Calculated properties

In the lab, KLiSO4 (P63) shows a volume of 14.12 Å³/atom (diffraction). With r²SCAN+rVV10, we obtain for KLiSO4 [P31c] a volume of 13.8 Å³/atom.